Computed values

- Hg3MgTe4 (P-43m, no. 215), (110) slab, terminated by MgHgTe2 over Hg2Te2, from the bulk band edges: HSE surface ionisation energy 5.47 eV
- AlCdCuTe3 (Cm, no. 8), (010) slab: r2SCAN+rVV10 surface ionisation energy 5.08 eV
- LaFI2, two-dimensional structure: HSE12 ionisation energy 7.39 eV
- SnTi2Hf2S10, tellurium incorporated on the sulfur sublattice (Te_{S}) (next to 1 Sn and 2 Ti) in a sheet, 1 in 30: r²SCAN ionisation energy 6.40 eV
- ScNH3Br3 (P-1, no. 2), (011) slab, terminated by 2 H over Br, from the bulk band edges: r2SCAN+rVV10 surface ionisation energy 6.75 eV
- ScAgO2 (R-3m, no. 166), (10-17) slab: r²SCAN surface ionisation energy 4.95 eV
- Li3SrP2 (C2/m), (20-1) surface: r²SCAN surface ionisation energy 2.65 eV
- CsFe3Se2O6F6 (P-3m1, no. 164), (0001) slab, terminated by a half layer of Cs over 3 O, from the bulk band edges: r2SCAN+U surface ionisation energy 5.77 eV
- CdPb4S5 (Immm, no. 71), (010) slab, 11.7 Å film: vdW-DF3-opt1 surface ionisation energy 4.56 eV
- Ba2TiSe4 (P21/m), (010) surface, ending in Se over Ba2TiSe2, from the bulk band edges: r2SCAN+rVV10 surface ionisation energy 5.86 eV
- LT-Mo2ZrO8, (120) slab, terminated by O over O, O (out of MoO), a half layer of O, MoO, Mo (out of MoO), Zr and O, from the bulk band edges: r²SCAN surface ionisation energy 9.13 eV
- TiMgN2 (R-3m, no. 166), (10-14) slab: GGA-PBEsol surface ionisation energy 4.23 eV
- SnRhTa (F-43m, no. 216), (331) slab, terminated by Ta over Rh, from the bulk band edges: r²SCAN surface ionisation energy 4.61 eV
- SnCu2S3 (Fdd2, no. 43), (010) slab, 17.1 Å film: r²SCAN surface ionisation energy 5.02 eV [lab value: SnCu2S3 (Cc): surface ionisation energy 5.18 eV (powder, photoemission yield spectroscopy)]
- half-Heusler BiCoZr, (100) slab, terminated by a half layer of Co over ZrBi, from the bulk band edges: r²SCAN surface ionisation energy 4.11 eV
- SmSF (P4/nmm, no. 129), (101) slab, terminated by S over F, from the bulk band edges: HSE (remark: 4f levels left out) surface ionisation energy 6.68 eV
- HfIn2SiO7 (Cm, no. 8), (010) slab, 13.2 Å film: HSE surface ionisation energy 7.82 eV
- NiGeO3 (R-3), (0001) surface, 4.5 Å film: HISS surface ionisation energy 7.33 eV
- ReNd3O7 (Cmcm, no. 63), (110) slab, terminated by 2 O over O, from the bulk band edges: r²SCAN (remark: 4f levels left out) surface ionisation energy 4.13 eV
- TaYN2O (Pnma, no. 62), (001) slab, 11.0 Å film: HSE surface ionisation energy 5.57 eV
- Li2KSb, film with its surfaces parallel to the (010) planes, about 14 Å thick (on the ordered crystal's own axes), with Ag for the outermost Li: r²SCAN ionisation energy 3.63 eV
- double perovskite NbDyBa2O6, (100) slab, terminated by DyNbO4 over O, from the bulk band edges: HSE (remark: 4f levels left out) surface ionisation energy 6.17 eV
- AuRbS2 (Cmcm, no. 63), (100) slab, 5.7 Å film: HSE surface ionisation energy 4.62 eV
- MoCa3O6 (R-3, no. 148), (21-34) slab, terminated by Ca over CaO3, from the bulk band edges: r²SCAN surface ionisation energy 5.58 eV